r²SCAN+U+rVV10 gives Cl6FePt [C2/c, no. 15] a volume of 23.1 Å³/atom. r2SCAN meta-GGA predicts that RhTeY [F-43m, no. 216] has a volume of 22.9 Å³/atom. In the lab, unstrained PtYb (Pnma) shows a volume of 20.63 Å³/atom (diffraction). PET-OMat-S (machine-learned potential) predicts that PtYb [Pm-3m, no. 221] (+1.2% biaxial strain in the (111) plane) has a volume of 20.5 Å³/atom. HSEsol predicts that Al7Cu16Ga8LaTe32 [P-4, no. 81] has a volume of 27.2 Å³/atom. r2SCAN meta-GGA gives SrMgPt2Ga2 [P-3m1] a volume of 20.2 Å³/atom. Experimentally, Fe2Mo3NaO12 (P-1) has a volume of 14.33 Å³/atom (293 K, diffraction). r²SCAN+U predicts that Fe2Mo3NaO12 [P-1, no. 2] has a volume of 14.5 Å³/atom. r2SCAN meta-GGA gives GaInN2 [P-4m2, no. 115] (at 15 GPa) a volume of 12.4 Å³/atom. r2SCAN meta-GGA gives SrPt2InGe [P4/nmm] a volume of 21.2 Å³/atom. r2SCAN meta-GGA predicts that Au2BaMg2Sn2 [R-3m, no. 166] has a volume of 25.1 Å³/atom. r2SCAN meta-GGA predicts that Ca3GaO [Pm-3m, no. 221] has a volume of 21.7 Å³/atom. r2SCAN meta-GGA predicts that Ag4Ba3Sr3 [Amm2, no. 38] has a volume of 37.6 Å³/atom. r²SCAN+rVV10 predicts that CrH8N2O4 [C2/m, no. 12] has a volume of 8.5 Å³/atom. r²SCAN+rVV10 predicts that ScIrS3 [P21/m] has a volume of 18.4 Å³/atom. r2SCAN meta-GGA gives Co2YZn3 [Imma, no. 74] a volume of 15.4 Å³/atom. HSE06 hybrid DFT gives Ge2Te3 [P-31m, no. 162] a volume of 30.9 Å³/atom. r2SCAN meta-GGA gives BeF6GdTl [P2_1/m, no. 11] a volume of 14.2 Å³/atom. DFT (PBEsol) gives cubic double perovskite PSN a volume of 13.3 Å³/atom. vdW-DF3-opt2 predicts that Au2Nb2Sr [I4/mmm, no. 139] has a volume of 21.8 Å³/atom. SevenNet-l3i5 (machine-learned potential) predicts that Al2NP [R3m, no. 160] (at 2.5 GPa) has a volume of 14.4 Å³/atom. When Li3NbO4 (C2/m) is measured, the volume is 9.48 Å³/atom (300 K, diffraction). r2SCAN meta-GGA gives Li3NbO4 [Imm2] a volume of 18.8 Å³/atom. r²SCAN+rVV10 gives LaB [Cmcm] a volume of 22.1 Å³/atom. r2SCAN meta-GGA gives CaCo2Ge2Y [C2/m, no. 12] (remark: doubtful: it relaxed to a cell whose proportions differ from the given one's by over 8%) a volume of 19.0 Å³/atom. MACE-MPA-0 (machine-learned potential) predicts that AlAsGa2P2 [P-3m1, no. 164] (at 6 GPa) has a volume of 16.3 Å³/atom. r2SCAN meta-GGA predicts that AgZn8 [C2/m, no. 12] has a volume of 14.4 Å³/atom.